First-principles data

GdYNb2O8 in I-4m2; HSE06; net magnetic moment: 0.58 μB per atom
GeV4Se4S4 in F-43m; r2SCAN; net magnetic moment: 0.55 μB per atom
Cu3Au-type MnZn₃; r2SCAN+rVV10 (remark: not the ground state); net magnetic moment: 0.80 μB per atom
Mo1 Nb1 Sn2 in Pmma; r2SCAN; net magnetic moment: 0.00 μB per atom
Ca1 Np1 O6 V1 in P2₁/c; r2SCAN+U; net magnetic moment: 0.00 μB per atom
Cl2 F2 V1 in P2/c, pressure: 6 GPa; rVV10; net magnetic moment: 0.20 μB per atom
Al2 Ge2 Mg1 O8 in P1̄; r2SCAN+rVV10; net magnetic moment: 0.00 μB per atom
K1 O8 P2 Te1 in P3̄; r2SCAN; net magnetic moment: 0.08 μB per atom
Ba1 Mn1 O1 S1 in P2₁/m; EV93; net magnetic moment: 0.00 μB per atom
Cl5 Cu1 Rb3 in Ibam; r2SCAN+rVV10; net magnetic moment: 0.11 μB per atom
L12 LaPb₃ in Pm3̄m; r2SCAN; net magnetic moment: 0.00 μB per atom
Al3 Ba1 Si1 in I4mm; r2SCAN; net magnetic moment: 0.00 μB per atom
Ga1 Gd1 in Cmcm; r2SCAN; net magnetic moment: 3.83 μB per atom
MnRhS4 in P21/c; r2SCAN; net magnetic moment: 0.00 μB per atom
LaTa7O19 in P-6c2; r2SCAN; net magnetic moment: 0.00 μB per atom
Sc2MgN in R-3m; r2SCAN; net magnetic moment: 0.00 μB per atom
Ir6 Ru1 V3 in P2₁/m; r2SCAN; net magnetic moment: 0.13 μB per atom
In1 O6 V2 in C2/m, ε_biax = +2.25% in the (001) plane, all other strains zero; PBEsol; net magnetic moment: 0.11 μB per atom
V4O5(PO4)2 in P1; r2SCAN+U; net magnetic moment: 0.21 μB per atom
Be1 Cu4 Zn3 in P4/mmm; r2SCAN; net magnetic moment: 0.00 μB per atom
Pt1 Te4 V1 in P2/m; LDA; net magnetic moment: 0.26 μB per atom
cubic perovskite SrFeO₃, [001] axis strained uniaxially by +4.5%; HSE06; net magnetic moment: 0.80 μB per atom [observed: unstrained SrFeO3 (Pm-3m): saturation moment per atom 0.7 μB (in a saturating field, 4 K, pulsed-field magnetization along [111])]
Cu2 F8 Sb1 in C2/m; r2SCAN+U; net magnetic moment: 0.09 μB per atom
Fe6 In1 Sb1 in P4/mmm; HSE06; net magnetic moment: 2.18 μB per atom